Calculated properties

formula, symmetry, system, functional, remark, result, observed
NaGaSSe, "I212121, No. 24", -, PBEsol, -, lowest zone-center optical phonon frequency (negative if imaginary) 66.26 cm^-1; direction-averaged optical dielectric constant 5.182; orientationally averaged refractive index in the long-wavelength limit 2.276, -
ordered ScSe0.8S0.2, "I4/m, No. 87", -, r2SCAN, -, average volume of scandium atoms by Bader partitioning 11.4 Å3; average volume of selenium atoms by Bader partitioning 29.1 Å3; average volume of sulfur atoms by Bader partitioning 25.5 Å3, -
BaHCl3, "P21/c, No. 14", -, r2SCAN+rVV10, -, ΔE_f -2.03 eV per atom, -
MgAg4Sb, "C2/m, No. 12", -, r2SCAN, -, Ag–Ag nearest-neighbor distance 2.91 Å; Mg–Ag nearest-neighbor distance 2.94 Å; Ag–Sb nearest-neighbor distance 3.00 Å, -
MoNiCu, P-6m2, "(11-20) surface, 6.1 Å film", LDA, doubtful: it includes the strain energy of another functional's geometry, surface energy γ 3.04 J m-2, -
GeNb3S6, "P63/mcm, No. 193", -, r2SCAN, -, atomic volume 19.8 Å³/atom, volume 19.47 Å³/atom (diffraction)
W3TaRh2, "Fmm2, No. 42", -, PET-MAD-S 1.6 (machine-learned potential), -, Hill-averaged shear modulus G_H 80.66 GPa; Young's modulus (Voigt–Reuss–Hill average) 219.4 GPa; ν (Hill average) 0.360; polycrystalline longitudinal sound velocity 4.775 km/s; polycrystalline transverse sound velocity 2.234 km/s; Θ_D (elastic) 296.7 K, -
weberite-type Gd3NbO7, "C2221, No. 20", -, PBEsol, -, highest electromechanical coupling k² in the thickness-shear mode 0.6 %; thin-film piezo coefficient e31f (max.) 0.57 C/m2; largest piezoelectric energy harvesting (PEH) figure of merit 1.0 GPa, -
ordered GeSe0.75S0.25, "P-1, No. 2", n-type conduction, HSE06 + spin-orbit coupling, -, maximum power factor divided by relaxation time at 300 K 27 ×10¹⁰ W/(m K² s); maximum power factor divided by relaxation time at 600 K 60 ×10¹⁰ W/(m K² s); maximum power factor divided by relaxation time at 900 K 87 ×10¹⁰ W/(m K² s), -
BaAg2SnSeS3, P1, N on Se's site, HSE06, -, (0/1-) charge transition level above the VBM 0.04 eV; (0/1-) charge transition level below the CBM 1.17 eV, -
Mo2GaB, "P63/mmc, No. 194", -, r2SCAN, -, V_zz(Mo) 1.54 ×10²¹ V/m²; asymmetry parameter of the electric field gradient at Mo 0.00; size of the Mo NMR quadrupolar coupling C_Q 0.821 MHz; highest ν_NQR(Mo) 0.246 MHz; V_zz(Ga) -9.91 ×10²¹ V/m²; asymmetry parameter of the electric field gradient at Ga 0.00, -
SrCa6Mg6, "Immm, No. 71", -, r2SCAN, -, "plasma energy 4.02 eV; RMS Fermi velocity 4.98 ×10⁵ m/s; λ × ρ_0 16.3 ×10⁻¹⁶ Ω m²; ħω_p,min 3.55 eV; plasma frequency along the direction where it is highest 4.50 eV; resistivity scaling figure of merit ρλ for the best axis 13.2 ×10⁻¹⁶ Ω m²", -
BP(001) with an Yb overlayer, -, -, r2SCAN with HSE06 band edges, this method failed a lab check: a barrier's change between two contacts on one III–V crystal; this method failed a lab check: a barrier's change between two nitrides or other such compounds on Si or Ge, E_c − E_F at the interface 0.77 eV; E_F − E_v at the interface 1.18 eV, -
SrZrPd2Sb2, "P-3m1, No. 164", -, r2SCAN, -, ΔE_f -0.94 eV per atom, -
huntite CaMg3(CO3)4, -, "substitutional Cl impurity at the O site, on the 9e position, fractional coordinates 0.86, 0, 0.5", r2SCAN with HSE06 band edges, -, emission FWHM at 300 K for hole capture in charge state 0 1.10 eV, -
Fe8Co2Cu, "C2/m, No. 12", (010) facet, r2SCAN, -, work function φ 3.83 eV, -
Ta2RhSe6, "C2/m, No. 12", -, r2SCAN+rVV10, -, 4d-projected local density of states at the Fermi level per eV per rhodium atom 0.54; 5d-projected local density of states at the Fermi level per eV per tantalum atom 0.54; 4p-projected local density of states at the Fermi level per eV per selenium atom 0.15, -
cubic zinc(II) sulfide, -, -, PBEsol, -, harmonic average of the effective mass of holes over crystal directions 0.355 m_e, "hole mass 0.59 m_e (zincblende, 300 K)"
ordered Al0.75Ga0.25N, "P-43m, No. 215", -, HSE06, -, calculated energy band gap 4.66 eV, "Al0.75Ga0.25N (alloy, wurtzite, P63mc): band gap 5.25 eV (film, 300 K, deep-UV photoluminescence)"
Cu3PSe2S2, "Pmn21, No. 31", -, HSE06, -, calculated smallest valence-to-conduction band separation at the same k-point 1.58 eV; calculated energy gap including spin-orbit interaction 1.57 eV, -
ordered Mg0.5Zn0.5S, "Pmc21, No. 26", -, r2SCAN, -, m_e* 0.25 m_e, -
LaMg11Rh, "C2/m, No. 12", -, r2SCAN, -, electronic DOS at the Fermi energy 0.53 per eV per atom, -
La2Ni2Zn, "Cmmm, No. 65", -, r2SCAN, -, C11 85.7 GPa; C12 57.8 GPa; C13 57.1 GPa; C22 68.6 GPa; C23 46.6 GPa; C33 93.6 GPa, -
WSeS (tungsten sulfide selenide), "P-6m2, No. 187", -, r2SCAN and r2SCAN+rVV10, -, refractive index n_⊥ for polarisation normal to c 3.744; n_c 2.436, -
MgZn2Se3, "Imm2, No. 44", "light: 450, lifetime: 1, gap: HSE06, bands: semilocal", "HSE06, with r2SCAN's spin-orbit correction", -, calculated bandgap of the PV cell absorber 2.65 eV, -
CePd2Ga3, "P6/mmm, No. 191", -, r2SCAN, -, 5d-projected local density of states at the Fermi level per eV per cerium atom 0.55; 4f-projected local density of states at the Fermi level per eV per cerium atom 1.15; 4d-projected local density of states at the Fermi level per eV per palladium atom 0.19; 4s-projected local density of states at the Fermi level per eV per gallium atom 0.023; 4p-projected local density of states at the Fermi level per eV per gallium atom 0.30, -
Rb3InBi2, "Ibam, No. 72", -, r2SCAN+rVV10, -, size of the Bi NMR quadrupolar coupling C_Q 604 MHz; highest ν_NQR(Bi) 101 MHz, -
"germanium-tellurium-sulfur glass (33 at.% Ge, 49 at.% Te and 18 at.% S)", -, -, r2SCAN+rVV10, a learned potential made the glass; this method failed its lab check; its conductivities tend to be low, Allen-Feldman thermal conductivity at 600 K 0.134 W/m·K, -
Ce3BiTe2, "P-3m1, No. 164", -, r2SCAN+rVV10, -, D_calc 7.25 g/cc; energy above the convex hull of competing phases 4 meV per atom; atomization energy per atom 4.95 eV per atom, -
LaGd2Mg3Ir2Pt, "Amm2, No. 38", -, r2SCAN, -, Gd spin moment magnitude (with SOC) 7.07 μ_B, -
Co2TiIn, "Fm-3m, No. 225", -, r2SCAN, -, magnetic moment 0.00 μB per atom, -
Sr5Bi2Te2, "R3, No. 146", -, HSE06, -, calculated energy gap including spin-orbit interaction 1.23 eV, -